[r2SCAN+rVV10 with independent particles and HSE06's gap, where absorption reaches 1 per μm] tetragonal Br5 Rb1 Sn2 [I4/mcm], structure relaxed with r2SCAN+rVV10 (remark: by direct transitions alone, 0.24 eV above the indirect gap): computed optical band gap = 3.26 eV; vs observed: band gap = 3.08 eV (powder, diffuse reflectance)